According to HSE06+D3, wurtzite CdSe has a polycrystalline shear modulus G of 14.8 GPa, a Young's modulus (isotropic average) of 40.9 GPa, a polycrystalline Poisson's ratio ν of 0.379, an elastic stiffness constant C<sub>11</sub> of 77.2 GPa, an elastic stiffness constant C<sub>12</sub> of 49.2 GPa and an elastic stiffness constant C<sub>13</sub> of 41.8 GPa. When it is measured, the shear modulus is 15.3 GPa, the Young's modulus is 50 GPa, the Poisson's ratio is 0.37, the C11 is 74 GPa (single crystal, 298 K), the C12 is 45.2 GPa (hexagonal, point group 6mm, single crystal) and the C13 is 39.3 GPa (hexagonal, point group 6mm, single crystal). At the HSE06+D3 level, cubic CsPbCl<sub>3</sub> (Pm-3m) shows a polycrystalline shear modulus G of 10.8 GPa, a Young's modulus (isotropic average) of 28.3 GPa, a polycrystalline Poisson's ratio ν of 0.314, an elastic stiffness constant C<sub>11</sub> of 60.1 GPa, an elastic stiffness constant C<sub>12</sub> of 8.0 GPa and an elastic stiffness constant C<sub>13</sub> of 8.0 GPa. Experiment gives it a shear modulus of 5.67 GPa (cubic perovskite, single crystal, 323 K, isotropic Hill average from single-crystal elastic constants, ultrasonic pulse) and a Poisson's ratio of 0.373 (cubic perovskite, 323 K, Hill average of single-crystal constants, pulse ultrasonic elastic constants). According to r²SCAN+rVV10, cubic BaZrO3 (Pm-3m) has a polycrystalline shear modulus G of 103 GPa, a Young's modulus (isotropic average) of 256 GPa, a polycrystalline Poisson's ratio ν of 0.245, an elastic stiffness constant C<sub>11</sub> of 330 GPa, an elastic stiffness constant C<sub>12</sub> of 86.5 GPa and an elastic stiffness constant C<sub>13</sub> of 86.5 GPa. When it is measured, the shear modulus is 103 GPa (cubic perovskite), the Young's modulus is 243 GPa and the Poisson's ratio is 0.31. At the BEEF-vdW level, inverse spinel MgFe<sub>2</sub>O<sub>4</sub> (Imma) shows a polycrystalline shear modulus G of 72.1 GPa, a Young's modulus (isotropic average) of 187 GPa and a polycrystalline Poisson's ratio ν of 0.297. Experiment gives MgFe2O4 (alloy, Fd-3m) a shear modulus of 80.1 GPa (ultrasonics at 300 MPa). At the vdW-DF2 level, rhombohedral Na<sub>3</sub>Li(SO<sub>4</sub>)<sub>2</sub>·6H<sub>2</sub>O (R3c) shows a polycrystalline shear modulus G of 15.8 GPa, a Young's modulus (isotropic average) of 40.8 GPa, a polycrystalline Poisson's ratio ν of 0.292, an elastic stiffness constant C<sub>11</sub> of 55.5 GPa, an elastic stiffness constant C<sub>12</sub> of 22.3 GPa and an elastic stiffness constant C<sub>13</sub> of 20.2 GPa. At the r²SCAN+rVV10 level, tetragonal PbBrF (P4/nmm) shows a polycrystalline shear modulus G of 20.2 GPa, a Young's modulus (isotropic average) of 53.4 GPa, a polycrystalline Poisson's ratio ν of 0.319, an elastic stiffness constant C<sub>11</sub> of 83.8 GPa, an elastic stiffness constant C<sub>12</sub> of 44.3 GPa and an elastic stiffness constant C<sub>13</sub> of 40.0 GPa. At the vdW-DF3-opt2 level, La2Zr2O7 (Fd-3m) shows a polycrystalline shear modulus G of 86.4 GPa, a Young's modulus (isotropic average) of 221 GPa, a polycrystalline Poisson's ratio ν of 0.277, an elastic stiffness constant C<sub>11</sub> of 273 GPa, an elastic stiffness constant C<sub>12</sub> of 111 GPa and an elastic stiffness constant C<sub>13</sub> of 111 GPa. Measurements on it find a shear modulus of 94.2 GPa (pyrochlore, ceramic, 298 K, fully dense value, ultrasonic pulse-echo), a Young's modulus of 236.2 GPa (polycrystal, 95.5% dense, pulse-echo) and a Poisson's ratio of 0.28. At the revTPSS level, titanite-type CaSi<sub>2</sub>O<sub>5</sub> (C2/c) shows a polycrystalline shear modulus G of 65.8 GPa, a Young's modulus (isotropic average) of 175 GPa, a polycrystalline Poisson's ratio ν of 0.328, an elastic stiffness constant C<sub>11</sub> of 260 GPa, an elastic stiffness constant C<sub>12</sub> of 85.2 GPa and an elastic stiffness constant C<sub>13</sub> of 89.4 GPa. According to PBE+D3, AlB2-type MgB<sub>2</sub> (P6/mmm) has a polycrystalline shear modulus G of 129 GPa, a Young's modulus (isotropic average) of 303 GPa, a polycrystalline Poisson's ratio ν of 0.176, an elastic stiffness constant C<sub>11</sub> of 446 GPa, an elastic stiffness constant C<sub>12</sub> of 60.4 GPa and an elastic stiffness constant C<sub>13</sub> of 39.2 GPa. In experiments on it, the shear modulus is 115.3 GPa (ceramic, resonant ultrasound spectroscopy), the Young's modulus is 273.5 GPa (ceramic, resonant ultrasound spectroscopy) and the Poisson's ratio is 0.183 (ceramic, resonant ultrasound spectroscopy). At the DFT-r2SCAN level, hcp Dy shows a polycrystalline shear modulus G of 29.4 GPa, a Young's modulus (isotropic average) of 71.5 GPa, a polycrystalline Poisson's ratio ν of 0.218, an elastic stiffness constant C<sub>11</sub> of 84.6 GPa, an elastic stiffness constant C<sub>12</sub> of 28.8 GPa and an elastic stiffness constant C<sub>13</sub> of 17.0 GPa. When Dy (P63/mmc) is measured, the shear modulus is 24.7 GPa (CRC handbook value), the Young's modulus is 63.2 GPa (hexagonal, 298 K), the Poisson's ratio is 0.247 (hcp, 300 K), the C11 is 74 GPa (295 K, measured values compiled by Hearmon), the C12 is 25 GPa (hexagonal, single crystal, 4.2 K) and the C13 is 21.8 GPa (295 K, measured values compiled by Hearmon). According to DFT (LDA), stibnite Sb<sub>2</sub>S<sub>3</sub> has a polycrystalline shear modulus G of 20.8 GPa, a Young's modulus (isotropic average) of 52.7 GPa, a polycrystalline Poisson's ratio ν of 0.268, an elastic stiffness constant C<sub>11</sub> of 45.3 GPa, an elastic stiffness constant C<sub>12</sub> of 22.4 GPa and an elastic stiffness constant C<sub>13</sub> of 18.7 GPa. According to r²SCAN+rVV10, bromellite (BeO) has a polycrystalline shear modulus G of 167 GPa, a Young's modulus (isotropic average) of 403 GPa, a polycrystalline Poisson's ratio ν of 0.205, an elastic stiffness constant C<sub>11</sub> of 466 GPa, an elastic stiffness constant C<sub>12</sub> of 128 GPa and an elastic stiffness constant C<sub>13</sub> of 88.9 GPa. When it is measured, the shear modulus is 143 GPa (density 2.84 g/cm3, not fully dense), the Young's modulus is 380 GPa (reference value at or below room temperature), the Poisson's ratio is 0.26 (ceramic, 99.5% BeO), the C11 is 460.6 GPa (wurtzite, 298 K, ultrasonic), the C12 is 126.5 GPa (bromellite, single crystal) and the C13 is 88.5 GPa (hexagonal). According to revPBE, rhombohedral Be<sub>2</sub>SiO<sub>4</sub> (R-3) has a polycrystalline shear modulus G of 94.5 GPa, a Young's modulus (isotropic average) of 239 GPa, a polycrystalline Poisson's ratio ν of 0.262, an elastic stiffness constant C<sub>11</sub> of 297 GPa, an elastic stiffness constant C<sub>12</sub> of 120 GPa and an elastic stiffness constant C<sub>13</sub> of 79.0 GPa. In the lab, it shows a shear modulus of 98.9 GPa (isotropic average of measured elastic constants), a C11 of 341.9 GPa (phenacite, single crystal, 298 K), a C12 of 148 GPa (phenacite, single crystal, 298 K) and a C13 of 136 GPa. According to DFT-r2SCAN, η-TiNi3 (P63/mmc) has a polycrystalline shear modulus G of 108 GPa, a Young's modulus (isotropic average) of 277 GPa, a polycrystalline Poisson's ratio ν of 0.285, an elastic stiffness constant C<sub>11</sub> of 370 GPa, an elastic stiffness constant C<sub>12</sub> of 148 GPa and an elastic stiffness constant C<sub>13</sub> of 124 GPa. According to BLYP, europium iron garnet (Eu<sub>3</sub>Fe<sub>5</sub>O<sub>12</sub>) has a polycrystalline shear modulus G of 57.0 GPa, a Young's modulus (isotropic average) of 148 GPa, a polycrystalline Poisson's ratio ν of 0.297, an elastic stiffness constant C<sub>11</sub> of 198 GPa, an elastic stiffness constant C<sub>12</sub> of 83.4 GPa and an elastic stiffness constant C<sub>13</sub> of 83.4 GPa. As measured, it has a shear modulus of 74.5 GPa (garnet, 298 K, Hill average of single-crystal stiffnesses), a Young's modulus of 192.6 GPa (garnet, 298 K, Hill average of single-crystal stiffnesses), a Poisson's ratio of 0.293 (garnet, 298 K, Hill average of single-crystal stiffnesses), a C11 of 251 GPa (ultrasonic velocities) and a C12 of 107 GPa (garnet). At the vdW-DF3-opt2 level, FeCr2O4 (Fd-3m) shows a polycrystalline shear modulus G of 59.6 GPa, a Young's modulus (isotropic average) of 162 GPa, a polycrystalline Poisson's ratio ν of 0.357, an elastic stiffness constant C<sub>11</sub> of 250 GPa, an elastic stiffness constant C<sub>12</sub> of 157 GPa and an elastic stiffness constant C<sub>13</sub> of 157 GPa. Measurements on it find a shear modulus of 104.9 GPa (chromite, spinel, single crystal, 298 K), a C11 of 322.5 GPa (chromite, single crystal, 298 K) and a C12 of 143.7 GPa (chromite, single crystal, 298 K). At the BEEF-vdW level, Ca4GdO(BO3)3 (Cm) shows a polycrystalline shear modulus G of 41.8 GPa, a Young's modulus (isotropic average) of 109 GPa, a polycrystalline Poisson's ratio ν of 0.304, an elastic stiffness constant C<sub>11</sub> of 156 GPa, an elastic stiffness constant C<sub>12</sub> of 57.5 GPa and an elastic stiffness constant C<sub>13</sub> of 70.0 GPa. At the rev-vdW-DF2 level, sillenite-type Bi<sub>12</sub>GeO<sub>20</sub> shows a polycrystalline shear modulus G of 33.1 GPa, a Young's modulus (isotropic average) of 83.8 GPa, a polycrystalline Poisson's ratio ν of 0.264, an elastic stiffness constant C<sub>11</sub> of 122 GPa, an elastic stiffness constant C<sub>12</sub> of 27.6 GPa and an elastic stiffness constant C<sub>13</sub> of 27.6 GPa. When it is measured, the shear modulus is 34.95 GPa (cubic, single crystal, 295 K, Hill average of single-crystal constants, adiabatic, resonance), the Young's modulus is 82 GPa, the Poisson's ratio is 0.28, the C11 is 128 GPa (point group 23, single crystal) and the C12 is 30.5 GPa (single crystal, 300 K). At the r²SCANh level, tetragonal WB shows a polycrystalline shear modulus G of 232 GPa, a Young's modulus (isotropic average) of 576 GPa, a polycrystalline Poisson's ratio ν of 0.242, an elastic stiffness constant C<sub>11</sub> of 624 GPa, an elastic stiffness constant C<sub>12</sub> of 245 GPa and an elastic stiffness constant C<sub>13</sub> of 242 GPa. Experiment gives WB (β, orthorhombic Bf CrB-type, Cmcm) a Young's modulus of 608 GPa. At the B3LYP level, rock-salt EuTe shows a polycrystalline shear modulus G of 21.8 GPa, a Young's modulus (isotropic average) of 53.3 GPa, a polycrystalline Poisson's ratio ν of 0.223, an elastic stiffness constant C<sub>11</sub> of 74.6 GPa, an elastic stiffness constant C<sub>12</sub> of 10.8 GPa and an elastic stiffness constant C<sub>13</sub> of 10.8 GPa. When it is measured, the C11 is 93.6 GPa (single crystal, 77.6 K, ultrasonic velocities) and the C12 is 6.7 GPa (77.6 K).